Calculated properties

1. B33 TiNi (Cmcm): DFT (r2SCAN) ratio of absorption cross-section to particle volume for a small sphere suspended in water at wavelengths of 400 to 700 nm 11 μm²/μm³, ratio of absorption cross-section to particle volume for a small sphere suspended in water at wavelengths of 700 to 1350 nm 4.3 μm²/μm³
2. Cd5HgO6 (C2/m), +0.8% biaxial strain in the (001) plane: SevenNet-0 (machine-learned potential) strain-induced change in total energy 0.975 meV/atom, mean in-plane normal stress in the tension-positive convention 1.403 GPa
3. Nb8In (Fmmm): hybrid DFT (HSE06) calculated VBM–CBM gap 0.00 eV
4. CsHgUBr6 (P-31c): r²SCAN+U net spin moment 0.00 μB per atom
5. TaTe4I (P-1), Se substituting for I (SeI): r²SCAN+rVV10 with HSE06 band edges transition level ε(0/1+) measured from the VBM 0.07 eV, transition level ε(0/1+) measured down from the CBM 0.61 eV, transition level ε(1-/0) measured from the VBM 0.21 eV, transition level ε(1-/0) measured down from the CBM 0.47 eV
6. Lu6MoSb2 (P-62m): r²SCAN+rVV10 5d orbital population per Lu atom (occupied states) 2.1, normalized first moment of the occupied Lu 5d projected density of states about EF -1.87 eV, 4f orbital population per Lu atom (occupied states) 14, normalized first moment of the occupied Lu 4f projected density of states about EF -4.95 eV, 4d orbital population per Mo atom (occupied states) 5.5, normalized first moment of the occupied Mo 4d projected density of states about EF -1.42 eV
7. chalcopyrite BeSnAs2 (I-42d), at 600 K: DFT (r2SCAN) cubic-to-harmonic force ratio in percent at classical thermal displacements 23, percentage contribution of four-phonon processes to the scattering of heat-carrying phonons 15, percentage contribution of tunneling to thermal conductivity 1
8. FrK2H3 (11-20) (P-3m1), thickness t = 8.3 Å: DFT (r2SCAN) surface electron affinity 0.58 eV
9. In2Al3As3Sb2 (Imm2): DFT (r2SCAN) electron effective mass m* 0.09 m₀
10. Ti0.75Sn0.25S2 (Fd-3m), random alloy: hybrid DFT (HSE06) calculated electronic band gap Eg with SOC included 0.93 eV
11. Ba2PtAs2 (C2/m): r²SCAN+rVV10 bulk elastic modulus 55 GPa
12. HgMoTe2 (P63/mmc): r²SCAN+rVV10 E_f -0.20 eV atom⁻¹
13. Rb2CaNiBr6 (Fm-3m): r²SCAN+U+rVV10 energy offset ΔE to the next same-spin valence band 0.00 eV
14. NpAm6O12 (R-3): DFT (r2SCAN) rms thermal displacement of Np atoms parallel to c at 298 K 0.058 Å, rms thermal displacement of Np atoms normal to the c axis at 298 K 0.055 Å, rms thermal displacement of Am atoms parallel to c at 298 K 0.065 Å, rms thermal displacement of Am atoms normal to the c axis at 298 K 0.065 Å, rms thermal displacement of O atoms parallel to c at 298 K 0.085 Å, rms thermal displacement of O atoms normal to the c axis at 298 K 0.086 Å
15. Cu2CrS4 (I-42m): DFT (r2SCAN) refractive index n⊥ for polarisation normal to c 3.164, index of refraction for c-polarized light 2.629
16. Mg12PtIn3 (P4/mmm): DFT (r2SCAN) real part of the dielectric function at 633 nm -27, optical dielectric constant (imaginary part, 633 nm) 14
17. SnGe6Si (P3m1): MS2 atomic volume 23.9 Å³ per atom
18. Zn4SSeTe2 (P3m1): DFT (r2SCAN) length of lattice vector a 4.124 Å, unit cell dimension c 13.47 Å, mass per unit volume 5.256 g/cm3, mean NN distance 2.473 Å
19. hcp rhenium (P63/mmc): PBE0 isotropic modulus of rigidity 200 GPa, Young's modulus of a randomly oriented polycrystal 516 GPa, polycrystalline Poisson's ratio ν 0.290, second-order elastic constant C11 747 GPa, second-order elastic constant C12 278 GPa, second-order elastic constant C13 214 GPa [experimental value: shear modulus 180 GPa (polycrystal), Young's modulus 460 GPa (hcp, 293 K, in tension), Poisson's ratio 0.29 (single crystal, Hill average of measured single-crystal constants), C11 612.5 GPa (single crystal, 298 K), C12 270 GPa (single crystal, 298 K, adiabatic), C13 207.8 GPa (hexagonal, single crystal, 298 K)]
20. Cu2ZnSiSeS3 (Pmn21), random alloy: hybrid DFT (HSE06) calculated electronic band gap Eg with SOC included 2.39 eV, calculated Eg bowing factor 0.12 eV
21. LiSbO2 (P21/c): r²SCAN+rVV10 mh* (DOS) 9.6 m₀, effective valence band density of states (300 K) 7.5e+20 cm⁻³, energy spacing of the two uppermost valence bands 0.00 eV
22. Cd2MnNpO6 (R-3): hybrid DFT (HSE06) calculated VBM–CBM gap 1.78 eV
23. Cu2I4BrCl (Pm): SevenNet-l3i5 (machine-learned potential) shear sound speed (polycrystalline) 1.012 km/s, θD from elastic constants 105.0 K
24. PbBiFeTiO6 (Imm2): r²SCAN+U 6s orbital population per Pb atom (occupied states) 1.9, occupied Pb 6s band center relative to the valence band maximum -5.71 eV, 6p orbital population per Pb atom (occupied states) 0.9, occupied Pb 6p band center relative to the valence band maximum -3.45 eV, 6s orbital population per Bi atom (occupied states) 1.7, occupied Bi 6s band center relative to the valence band maximum -8.88 eV
25. La2MgO2Se2 (P-4m2): DFT (r2SCAN) atomic volume 21.9 Å³ per atom
26. FeTe2O5Br (P21/c): r²SCAN+U+rVV10 energy above the convex hull 2 meV/atom, mass per unit volume 5.24 g/cm3, formation energy E_f calculated with spin–orbit coupling (SOC) -1.203 eV atom⁻¹
27. MgCdTe2 (R3m), -2% [0001] uniaxial strain: r²SCAN0 calculated VBM–CBM gap 3.06 eV
28. AlSe (R3m): r²SCAN+rVV10 κL along c at room temperature (r2SCAN-BTE) 1.92 W/(m K), thermal-conductivity-weighted median phonon mean free path at room temperature from r2SCAN BTE calculations 96.7 nm, directionally averaged lattice thermal conductivity κl at room temperature for a monoisotopic composition (Peierls–Boltzmann equation, r2SCAN) 27.27 W/(m K), 4-phonon to total scattering rate ratio for heat-carrying modes (phonon BTE, r2SCAN, 300 K) 10.2 %
29. Ba7Nb3O15 (P1): r²SCAN and HSE06 maximum longitudinal piezoelectric stress coefficient 0.24 C m⁻², magnitude of the piezoelectric charge constant under hydrostatic pressure 1.6 pC/N, highest longitudinal piezoelectric coefficient g 35.0 mV m/N, highest electromechanical coupling constant K² (thickness mode) 0.2 %, largest effective transverse piezoelectric coefficient of a clamped film 0.49 C m⁻², largest piezoelectric energy harvesting (PEH) figure of merit 1.1 GPa
30. RbLi2BN2 (I4/mmm): PET-OMAD-S+D3(BJ) (machine-learned potential) second-order elastic constant C44 22.64 GPa, isotropic Poisson ratio (VRH) 0.316, vL (polycrystal) 5.522 km/s, shear sound speed (polycrystalline) 2.862 km/s, θD from elastic constants 420.6 K
31. Y3Ni6Zn5 (Immm): r²SCAN+DMFT at 600 K with a fixed double counting magnetic-ion character at the poorer band edge in DMFT, set to 0 if gapless or if a wide band determines the gap 0.00 %
32. Ba4P2IBr (P2/m): DFT (r2SCAN) lowest optical phonon frequency at Γ (imaginary shown as negative) 49.13 1/cm, orientationally averaged electronic relative permittivity εr,∞ 5.108, isotropically averaged refractive index n(λ → ∞) 2.260